Simulation summary

## hexagonal PtSr in P63/mmc, hexagonal
PBE results
volume: 28.2 Å³ per atom

## Nb2HfC in P63/mmc
WC results
density of states within about 0.2 eV of the Fermi level: 0.990 states/eV per atom

## rock-salt MgS in Fm-3m
PBEsol on HSE06 bands + SOC results
electron mobility at 300 K (mean over directions): 138.4 cm²/(V s)

## cubic Ru4Sc3Ti in Im-3m, cubic
PBEsol results
shear modulus (Hill average): 76.16 GPa
Young's modulus (Hill average): 199.6 GPa
highest zone-centre vibration of the computed cell: 291.8 cm⁻¹
energy of mixing from ScRu and TiRu in the Pm-3m structure: 7.364 meV/atom
Poisson's ratio (Hill average): 0.310
longitudinal speed of sound in a polycrystal: 5.914 km/s

## GaAs with 20% InAs, doped with 10^16.8 cm⁻³ Be and 10^19.7 cm⁻³ Se, grown at 900 °C with anion share 0.65
VASP (PBEsol with hybrid band edges) results
remark: an upper limit
log10 of the holes per cm³: 0.0000

## Pd6As2Se11 in P1
r2SCAN results
formation energy: -0.29 eV per atom

## anti-rutile dititanium nitride, +2.4% [110] uniaxial strain
PBEsol results
lattice constant a: 4.951 Å
lattice constant c: 2.990 Å
density: 4.975 g/cm³
mean distance to the nearest neighbour: 2.057 Å
shortest distance from N to its first shell of neighbours: 2.046 Å
longest distance from N to its first shell of neighbours: 2.109 Å
expt.: unstrained Ti2N (P42/mnm): a = 4.945, c = 3.034 Å (diffraction), density 4.913 g/cm³ (X-ray density)

## UTaO4 in R-3m
r2SCAN+U results
density: 11.08 g/cm³
energy above competing phases: 179 meV/atom
states at Fermi level: 0.04 per eV per atom

## rhombohedral Cl6EuNa3 in R-3, rhombohedral
r2SCAN results
density: 2.63 g/cm³
energy above competing phases: 24 meV/atom
cohesive energy: 3.48 eV/atom

## 1T-niobium ditelluride, spin-paired calculation
r2SCAN+rVV10 results
volume: 27.1 Å³ per atom
expt.: NbTe2 (C2/m): volume 26.20 Å³/atom (diffraction)

## WCoSi in P4122
r2SCAN results
density: 12.41 g/cm³
energy above competing phases: 29 meV/atom
cohesive energy: 6.11 eV/atom
states at Fermi level: 0.58 per eV per atom

## rhombohedral InSiTe3 in R-3, rhombohedral
r2SCAN with independent particles and HSE06's gap results
limiting solar efficiency of a film 50 nm thick: 18.1 %

## orthorhombic K2S4TaTl in Ama2, orthorhombic
r2SCAN+rVV10 results
density: 4.37 g/cm³
cohesive energy: 4.34 eV/atom

## Rb2Cu2ZrS4 in C2/m
r2SCAN results
formation energy: -1.28 eV per atom

## cubic AcCrO3 in Pm-3m, cubic
r2SCAN+U results
lead of parallel spins with both orders on one structure: -114.6 meV per magnetic atom
change of the lead of parallel spins for each 1% more volume: 4.23 meV per magnetic atom
size of the moments with parallel spins over that in the opposed order: 1.01
excess volume of parallel spins over the opposed order: 0.56 %
share of the antiparallel order's lead that 1% more volume takes away: 3.7 %
lead of the antiparallel order, with both orders on one structure: 115 meV per magnetic atom

## rock-salt LaS in Fm-3m, at 1.5 GPa
PBEsol results
resistivity at 300 K: 13.6 μΩ cm
expt.: LaS (cubic, Fm-3m) at ambient pressure: resistivity 25 μΩ cm